{"formula": "CrMnIr4Ga2", "sg": "P4/mmm", "xc": "r²SCAN", "ΔH_f [eV/atom]": -0.4}
{"formula": "scandium titanium zinc carbide ScTi₂ZnC", "sg": "No. 123", "xc": "r²SCAN", "main component V_zz of the EFG tensor at Sc [×10²¹ V/m²]": -8.51, "EFG asymmetry parameter η at the Sc site": 0.00, "magnitude of C_Q(Sc) [MHz]": 45.3, "position of the highest-frequency peak in the scandium NQR spectrum [MHz]": 9.70, "main component V_zz of the EFG tensor at Ti [×10²¹ V/m²]": -13.6, "EFG asymmetry parameter η at the Ti site": 0.14}
{"formula": "NbVCu intermetallic", "sg": "No. 11", "xc": "r²SCAN", "Nb 4d PDOS at E_F (states/eV/Nb atom)": 0.89, "V 3d PDOS at E_F (states/eV/V atom)": 0.98, "Cu 3d PDOS at E_F (states/eV/Cu atom)": 0.16}
{"formula": "BaTe₄O₉", "sg": "No. 15", "case": "self-localized hole", "xc": "r²SCAN", "energy gain of the trapped state over the delocalized state [eV]": 0.46, "level position above the VBM [eV]": 1.51, "lattice distortion energy [eV]": 1.05, "activation energy for hopping [eV]": 0.16}
{"formula": "a-Ta–Al–Hf–O (12.5 at.% Ta, 10.2 at.% Al, 10.2 at.% Hf and 67.1 at.% O)", "xc": "r2SCAN+rVV10", "remark": "a learned potential made the glass", "mean Z*_Al [e]": 3.14, "mean Z*_Hf [e]": 4.96, "mean Z*_O [e]": -2.28, "mean Z*_Ta [e]": 5.62}
{"formula": "SrF₂ (110) [Fm3̄m] on Pb₂OClF (001) [Cmme]", "xc": "r2SCAN+rVV10", "separation work [J/m2]": 0.388, "minimum interfacial distance [Å]": 2.41, "interface dipole barrier [eV]": -0.718}
{"formula": "SrCaTiNbO6", "sg": "F-43m", "xc": "r2SCAN+U", "net spin moment [μ_B/atom]": 0.0}
{"formula": "BaBe2MnCl8", "sg": "R-3", "xc": "r2SCAN+U", "main component V_zz of the EFG tensor at Ba [×10²¹ V/m²]": 0.23, "EFG asymmetry parameter η at the Ba site": 0.00, "magnitude of C_Q(Ba) [MHz]": 1.31, "position of the highest-frequency peak in the barium NQR spectrum [MHz]": 0.656, "main component V_zz of the EFG tensor at Be [×10²¹ V/m²]": -0.032, "EFG asymmetry parameter η at the Be site": 0.00}
{"formula": "thorium plutonium sulfide ThPuS₂", "sg": "No. 166", "xc": "r²SCAN", "shortest Pu–S distance [Å]": 2.81, "shortest Th–S distance [Å]": 2.87}
{"formula": "Sc4PdAg2Al", "sg": "R-3m", "xc": "r²SCAN", "mean Bader charge on scandium atoms [e]": 1.51, "mean Bader charge on palladium atoms [e]": -1.96, "mean Bader charge on silver atoms [e]": -1.51, "mean Bader charge on aluminum atoms [e]": -1.08}
{"formula": "Sr2VO4F", "sg": "P21/c", "xc": "r²SCAN", "calculated E_g [eV]": 4.3}
{"formula": "Ag3BeF5", "sg": "I4/mcm", "xc": "r²SCAN", "modulus of elasticity in shear [GPa]": 14.3, "elastic modulus (E) [GPa]": 40.1, "Poisson's ratio (μ)": 0.41, "ρ [g/cc]": 6.32, "inverse volume compressibility [GPa]": 71.8, "universal elastic anisotropy index": 0.09}
{"formula": "La₄SiO₂", "sg": "No. 63", "xc": "r²SCAN", "ΔH_f [eV/atom]": -2.0}
{"formula": "Cmcm Y3Ge4(001) on R-3m NaInSe2(01-12)", "xc": "r2SCAN+rVV10 with HSE06 band edges", "remark": "this method failed a lab check: a barrier's change between two metals on one substrate", "n-SBH [eV]": 0.218, "p-SBH [eV]": 1.56}
{"formula": "cubic TlI", "xc": "r2SCAN+rVV10", "splitting of the top two valence bands [eV]": 0.34}
{"formula": "ordered Sn₀.₂₅Ge₀.₇₅O₂", "sg": "No. 71", "xc": "r²SCAN", "density-of-states mass of conduction electrons [m₀]": 0.25, "effective density of states at the conduction band edge at 300 K [cm^-3]": 3.1e+18, "energy separation to the next conduction band [eV]": 3.05, "hole effective mass m_h* [m₀]": 1.5, "DOS effective mass m*_DOS (holes) [m₀]": 1.4, "valence band effective density of states N_v at 300 K [cm^-3]": 4.3e+19}
{"formula": "FeB-type YPt", "sg": "Pnma", "xc": "rev-vdW-DF2", "ΔH_f [eV/atom]": -1.3, "experiment": "formation enthalpy -208 kJ/mol (powder, direct synthesis calorimetry at 1473 K)"}
{"formula": "kesterite Cu₂ZnSnSe₄", "sg": "No. 82", "xc": "HSE06 + SOC", "electron effective mass along the lightest direction [m₀]": 0.10, "largest eigenvalue of the electron effective-mass tensor [m₀]": 0.11, "density-of-states mass of conduction electrons [m₀]": 0.096, "effective density of states at the conduction band edge at 300 K [cm^-3]": 7.4e+17, "hole effective mass m_h* [m₀]": 0.67, "m_h* in the lightest direction [m₀]": 0.65}
{"formula": "C₅H₅N₂NaO₄", "sg": "No. 2", "case": "p-type conduction", "xc": "r2SCAN + SOC", "thermopower S with 1e+18 carriers/cm³ at 300 K [μV K⁻¹]": 649, "thermopower S with 1e+19 carriers/cm³ at 300 K [μV K⁻¹]": 451, "thermopower S with 1e+20 carriers/cm³ at 300 K [μV K⁻¹]": 254, "thermopower S with 1e+21 carriers/cm³ at 300 K [μV K⁻¹]": 69}
{"formula": "Re (0001)/B-terminated CuAl2-structured Mo₂B (001)", "xc": "r2SCAN+rVV10", "ideal work of separation (W_sep) [J/m2]": 5.30, "work of adhesion (capped at twice the metal surface energy) [J/m2]": 5.30, "Young–Dupré contact angle [°]": 49, "interfacial distance [Å]": 1.52}
{"formula": "substitutional Sb on the Ge/Si site at the C49-TiSi₂(010)/Si₀.₅Ge₀.₅(001) interface", "case": "1.62 × 10¹⁴ atoms per square centimeter", "xc": "HSE", "remark": "the reference site may not be converged; a lone dopant may differ; an idealized interface; the same calculation in r2SCAN failed its lab check", "ΔE_seg (Si₀.₅Ge₀.₅ bulk → interface) [eV]": -1.31, "ΔE_seg from C49-TiSi₂ [eV]": -1.85, "ΔE_part = E_bulk(C49-TiSi₂) − E_bulk(Si₀.₅Ge₀.₅) [eV]": 0.54}
{"formula": "yttrium iron fluoride YFeF₆", "sg": "No. 148", "xc": "HSE", "calculated min. direct gap [eV]": 5.61}
{"formula": "TiPdCu intermetallic", "sg": "No. 107", "xc": "GGA-PBEsol", "C13 [GPa]": 125.5, "C33 [GPa]": 312.9, "C44 [GPa]": 82.00, "Drude plasma energy ħω_p averaged over directions [eV]": 3.600, "intraband plasma energy for polarisation parallel to the basal plane [eV]": 3.803, "c-axis Drude plasma frequency [eV]": 3.157}
{"formula": "Ti3Ge", "sg": "Pm-3n", "xc": "SevenNet-l3i5 (machine-learned potential)", "softest optical mode frequency at q = 0 (negative if unstable) [cm-1]": 140.6}